With r²SCAN, we obtain for MnIn2PuO8 (#65) a nearest neighbours (Mn–O) of 1.88 Å, a nearest neighbours (Pu–O) of 2.03 Å and a nearest neighbours (In–O) of 2.10 Å. Calculations on zircon-type HoVO4 with HSE (remark: 4f levels left out) yield a computed least direct gap of 4.48 eV and a computed band gap with spin-orbit coupling of 4.48 eV. In the lab, it shows a band gap of 3.79 eV (optical absorption). Calculations on TiVN (#129) with r²SCAN yield a density of states within about 0.2 eV of the Fermi level of 0.449 states/eV per atom. With r²SCAN, we obtain for Ag2HgSiSeTe3 (#1) a mean electron effective mass of 0.21 m_e. Calculations on Rb4Ce3PuSe8 (#166) with r2SCAN+rVV10 yield a volume of 32.6 Å³/atom. With r2SCAN+rVV10, we obtain for LaPdSb3 (#57) a unscreened plasma energy of free electrons of 3.25 eV, a least unscreened plasma energy over polarisations of 0.83 eV, a lowest plasmon of 14.45 eV, a plasmonic quality −ε1/ε2 at 633 nm of 0.07, a sunlight absorbed by an opaque piece of 40 % and a daylight through a 10 nm film of 27 %. Calculations on TlPt2Se3 (#164) (temperature: 600 K) with r²SCAN yield a lattice thermal conductivity (a) of 1.9 W/(m K), a lattice thermal conductivity (b) of 1.9 W/(m K) and a lattice thermal conductivity (c) of 0.21 W/(m K). With HSE, we obtain for the (0001) surface of W2Se3S (P-6m2) (ending in Se over W, Se and S, from the bulk band edges) a surface electron affinity of 4.33 eV. With PBEsol+D3(BJ), we obtain for C2H6Hg (P21/c) (at 1.5 GPa) a volume of 8.5 Å³/atom. Calculations on ordered Mg0.5Hg0.5Te (#216) with HSE yield a computed least direct gap of 1.07 eV. Calculations on ZrRuSi4C6 (#25) with HSE (remark: doubtful: it includes the strain energy of another functional's geometry) yield a formation energy of 0.01 eV/atom. With r2SCAN+U, we obtain for MgFeAl6Si2O12(BO3)2 (#26) a formation energy of -3.11 eV/atom. With r2SCAN+rVV10, we obtain for FeVSe2 (P-4m2) (at 300 K) a frequency below which heat is carried (50%) of 48 cm-1 and a frequency below which heat is carried (90%) of 117 cm-1. With GGA-PBEsol, we obtain for Zr2PdAu (#225) a lowest optical phonon at the zone centre (negative if imaginary) of 49.62 cm⁻¹. Calculations on Mg5ZnO6 (#155) ((0001) in-plane biaxial strain of -1%) with r²SCAN yield a mean lattice thermal conductivity at 300 K of 27.34 W/(m K), a lattice thermal conductivity across the c axis at 300 K of 20.40 W/(m K), a lattice thermal conductivity along the c axis at 300 K of 41.21 W/(m K) and a mean lattice thermal conductivity at 300 K with a single isotope of each element of 28.29 W/(m K). Calculations on pyrite CuS2(100) on top of cubic BaZrO3(100) with r2SCAN+rVV10 with HSE06 band edges (remark: this method failed a lab check: a barrier's change between two metals on one substrate) yield an electron barrier of 3.56 eV and a hole barrier of 1.12 eV.